First-principles data

InAlP2 (indium aluminum phosphide) [P3m1, No. 156] | GW (G0W0@PBE) | calculated smallest direct gap: 2.411 eV [experimental value: Al0.5In0.5P (alloy, F-43m): smallest direct gap 2.69 eV (film, 5 K)]
2H-CSi, P = 10 GPa | GW (G0W0@PBE) | calculated smallest direct gap: 5.099 eV [experimental value: CSi (cubic, F-43m) at ambient pressure: smallest direct gap 6.0 eV (300 K)]
Al3AsP2 [C222, No. 21], +0.8% equibiaxial strain in (001) | HSE06@PBE | calculated smallest direct gap: 2.104 eV
CdTe (cadmium telluride), +1.5% equibiaxial strain in (001) | GGA-PBE | calculated smallest direct gap: 0.474 eV [experimental value: unstrained CdTe (sphalerite, F-43m): band gap 1.5 eV (at Γ)]
CdZnS2 (cadmium zinc sulfide) [P63mc, No. 186], same cell size and shape as HgZnS2 | GGA-PBEsol | calculated smallest direct gap: 1.262 eV
half-Heusler GePtTi, P = 12 GPa | r2SCAN+SOC | calculated smallest direct gap: 2.039 eV
ScN (scandium nitride) [P63mc, No. 186], same cell size and shape as GaN | PBE0 | calculated smallest direct gap: 5.106 eV [experimental value: unstrained ScN (rock-salt, Fm-3m): smallest direct gap 2.1 eV]
MgCN2 [R-3m] | PBE0@PBE | calculated smallest direct gap: 6.653 eV